DFT results

* Al3Rh8Mg4Si (space group Pm-3m): OFR2 (remark: doubtful) mean density of states in a window of roughly ±0.4 eV centred on EF 0.264 states/eV per atom
* BiAg2Sb (space group Pmma), periodic 1/1 multilayer: DFT-r2SCAN mean density of states in a window of roughly ±0.4 eV centred on EF 0.409 states/eV per atom
* AuSrP (space group Immm), point defect Sb_P, 1/8 substitution: r²SCAN+SOC (remark: doubtful) mean density of states in a window of roughly ±0.4 eV centred on EF 0.096 states/eV per atom
* Fe5Mn4Si3 (space group Imm2): DFT-HSE06 mean density of states in a window of roughly ±0.4 eV centred on EF 0.327 states/eV per atom, near-EF spin polarization -18.60 %, maximum atom-resolved spin moment 3.745 μB
* Ti2CSi MAX phase: mBEEF mean density of states in a window of roughly ±0.4 eV centred on EF 0.379 states/eV per atom
* Ti2TaFe (space group P4/mmm), neutral C interstitial, 32-atom cell: HSE12s mean density of states in a window of roughly ±0.4 eV centred on EF 0.486 states/eV per atom
* InY3N2 (space group P63/mmc), at a pressure of 12 GPa: WC mean density of states in a window of roughly ±0.4 eV centred on EF 0.404 states/eV per atom
* Pt3S2Se2Te2 (space group Cm): r²SCAN+rVV10 mean density of states in a window of roughly ±0.4 eV centred on EF 0.250 states/eV per atom
* Rh2USi2 (space group Fmmm): DFT-PBEsol mean density of states in a window of roughly ±0.4 eV centred on EF 1.512 states/eV per atom, maximum atom-resolved spin moment 1.652 μB [observed: Rh2USi2 (I4/mmm): ordered moment = 1.96 μB (powder, for U, 4.2 K, neutron diffraction)]
* AlHfZr4N6 (space group C2/m): DFT-PBEsol mean density of states in a window of roughly ±0.4 eV centred on EF 0.279 states/eV per atom
* SnGaAg6 (space group P4/mmm): DFT-r2SCAN (remark: doubtful) mean density of states in a window of roughly ±0.4 eV centred on EF 0.277 states/eV per atom
* CrZr2HfC4 (space group P-1), C2/m-type ordering: DFT-r2SCAN mean density of states in a window of roughly ±0.4 eV centred on EF 0.274 states/eV per atom, near-EF spin polarization 54.94 %, maximum atom-resolved spin moment 2.168 μB